Computed values

When HfH2Te (R3m) is calculated with r²SCAN+rVV10, the V/N is 13.7 A^3/atom.
We ran r2SCAN on Ir<sub>5</sub>Ca<sub>2</sub>B<sub>4</sub> (No. 69) and found that its V/N is 13.8 A^3/atom.
When Cd<sub>4</sub>S<sub>3</sub>Te (No. 12) is calculated with PBEsol, the V/N is 21.7 A^3/atom.
When Zn<sub>11</sub>NiY (No. 12) is calculated with r2SCAN, the V/N is 14.7 A^3/atom.
When 4Hb-TaS<sub>2</sub> (No. 194) is calculated with r²SCAN+rVV10, the V/N is 19.3 A^3/atom. In the lab, TaS2 (Fmm2) shows a volume of 35.06 Å³/atom (diffraction).
We ran SCAN on Au2TaSbO6 (C2/m) and found that its V/N is 14.7 A^3/atom.
When Cd3AsI3 (Pm) is calculated with r²SCAN+rVV10, the V/N is 36.6 A^3/atom.
When PaSc<sub>2</sub>Na<sub>2</sub>Se<sub>6</sub> (No. 12) is calculated with r²SCAN+rVV10, the V/N is 25.8 A^3/atom.
When In<sub>4</sub>CdP<sub>4</sub>Se (No. 160) is calculated with r²SCAN+rVV10, the V/N is 26.0 A^3/atom.
We ran MACE-MPA-0 (machine-learned potential) on Al<sub>3</sub>BN<sub>3</sub>Sb (No. 156) and found that its V/N is 12.5 A^3/atom.
When Cd4SSeTe2 (R3m) (under biaxial strain of +1% in the (0001) plane) is calculated with LDA, the V/N is 29.9 A^3/atom.
When L12 GaPt<sub>3</sub> (No. 221) is calculated with r2SCAN, the V/N is 15.0 A^3/atom. When GaPt3 (P4/mbm) is measured, the volume is 14.76 Å³/atom (diffraction).
We ran r2SCAN on Os<sub>3</sub>URb<sub>2</sub>O<sub>12</sub> (No. 5) and found that its V/N is 15.4 A^3/atom.
When TaMnO<sub>4</sub> (No. 109) is calculated with r²SCAN+U, the V/N is 11.2 A^3/atom.
When Ti<sub>4</sub>ScHf<sub>3</sub>P<sub>4</sub> (No. 107) is calculated with MACE-MPA-0 (machine-learned potential), the V/N is 16.1 A^3/atom.
We ran r²SCAN+D3(BJ)-ATM on NbHf<sub>3</sub>N<sub>3</sub> (No. 160) and found that its V/N is 12.9 A^3/atom.
When Sn<sub>2</sub>PtTi<sub>8</sub> (No. 12) is calculated with r2SCAN, the V/N is 17.6 A^3/atom.
When MgNi2Sb (P63/mmc) is calculated with r2SCAN, the V/N is 15.3 A^3/atom. Experiment gives MgNi2Sb (Fm-3m) a volume of 13.84 Å³/atom (diffraction).
When MgMnP2O7 (P21/c) is calculated with r²SCAN+U, the V/N is 11.4 A^3/atom.
We ran GFN1-xTB (tight binding) on W<sub>2</sub>S<sub>3</sub> (No. 11) and found that its V/N is 17.1 A^3/atom.
We ran r2SCAN on CsGaHP3O10 (Pca21) and found that its V/N is 14.4 A^3/atom. In experiments on CsGaHP3O10 (C2), the volume is 14.22 Å³/atom (295 K, diffraction).
When HfI<sub>4</sub> (No. 15) is calculated with r²SCAN+rVV10, the V/N is 40.3 A^3/atom. Experimentally, HfI4 (C2/c) has a volume of 40.23 Å³/atom (diffraction).
When Ti15VO24 (P1) is calculated with HSE06, the V/N is 10.6 A^3/atom.
When Pb<sub>5</sub>Cu<sub>2</sub>(CO<sub>3</sub>)(SO<sub>4</sub>)<sub>3</sub>(OH)<sub>6</sub> (No. 31) is calculated with r²SCAN+U+rVV10, the V/N is 12.1 A^3/atom. When it is measured, the volume is 12.39 Å³/atom (diffraction).